First-principles data

1. perovskite RbCoF3: r2SCAN+U formation energy from the elements -2.68 eV per atom
2. Rb2Hg3Sn2F12 (C2/m): r2SCAN+rVV10 with independent particles and HSE06's gap, at long wavelengths long-wavelength birefringence in the independent-particle approximation 0.424, n(0) (IPA) 1.81
3. PbSiAs2 (R3m), +1.5% biaxial strain in the (0001) plane, other dimensions held: MACE-MPA-0+D3(BJ) (machine-learned potential) E_strain 1.842 meV per atom, average in-plane normal stress (+ tensile, − compressive) 0.701 GPa
4. CsInO (C2/m): r2SCAN+rVV10 orientation-averaged dn/dp 31.89 10⁻³ per GPa, maximum stress-optic coefficient 40.42 per TPa, largest longitudinal-mode acousto-optic figure of merit 80.6 10⁻¹⁵ s³/kg
5. hexagonal BaCu2 (P6/mmm, No. 191), (10-12) surface: PBE surface energy per unit area 0.62 J m⁻²
6. orthorhombic ScNiAlSi (Cmc21, No. 36): PBE crystal density 4.41 g/cc, cohesive energy 4.93 eV per atom, total density of states (TDOS) at E_F 0.38 per eV per atom
7. Na3BiMg2O6 (C2/m): r2SCAN high-frequency dielectric constant ε_∞ (r2SCAN) 3.80
8. zinc blende BeSe, (001)-plane biaxial strain: -1.5%: GFN1-xTB (tight binding) atomic volume 16.7 Å^3/atom
9. monoclinic Mg3B2N4 (P2/c, No. 13): HSE06 calculated minimum direct band gap 4.15 eV
10. Zr3B5C (P-62m): r2SCAN net spin moment 0.00 μ_B/atom
11. rhombohedral FeCr(BO3)2 (R-3, No. 148): r2SCAN+rVV10 crystal density 4.30 g/cc, ΔE vs. competing phases -1 meV per atom, cohesive energy 6.21 eV per atom
12. spinel Co2FeS4: PBE maximum local moment m_max 2.03 μB, saturation magnetization 0.00 T, absolute spin polarisation at the Fermi level 0.0 %, energy of the lowest non-ferromagnetic order relative to the ferromagnetic state -80 meV per magnetic atom
13. CaSc3O5 (C2/m): PBE atomic volume 12.0 Å^3/atom
14. trigonal CuZnTeI (P3m1, No. 156): HSE06 calculated minimum direct band gap 2.33 eV, crystal density 5.51 g/cc, ΔE vs. competing phases 14 meV per atom
15. orthorhombic TlCuZrS3 (Cmcm, No. 63): a calculation of effective masses (r2SCAN on HSE06's structure, without spin-orbit coupling) average effective mass of the heavier carrier (r2SCAN) 0.81 m_e
16. rhombohedral GaBiPo (R-3m, No. 166): r2SCAN+rVV10 crystal density 7.97 g/cc, ΔE vs. competing phases 30 meV per atom, cohesive energy 2.81 eV per atom, total density of states (TDOS) at E_F 0.06 per eV per atom
17. hexagonal KLiWO4 (P63, No. 173): r2SCAN calculated band gap 5.21 eV
18. C40 TaSi2 (P6422), (0001) surface, 6.6 Å film: r2SCAN average DOS within approximately ±0.2 eV of the Fermi level 0.767 states/eV per atom
19. orthorhombic RbLiO (Pnma, No. 62): r2SCAN, with polar phonons by Feynman's polaron large-polaron mass m_pol (electrons) 0.840 m_e
20. rhombohedral KBi2O4 (R32, No. 155): HSE06 calculated band gap 2.09 eV
21. Pt3S3Te2Se, sheet: r2SCAN+rVV10 calculated band gap 1.29 eV
22. CsCl-type RuGa: PBE average DOS within approximately ±0.2 eV of the Fermi level 0.870 states/eV per atom, Fermi velocity averaged over the Fermi surface 4.894 10⁵ m/s
23. tetragonal LaOI (P4/nmm, No. 129): r2SCAN+D4 atomic volume 26.8 Å^3/atom; vs lab value: volume 26.12 Å³/atom (diffraction)
24. cubic V2ReIr (Fm-3m, No. 225): r2SCAN net spin moment 0.41 μ_B/atom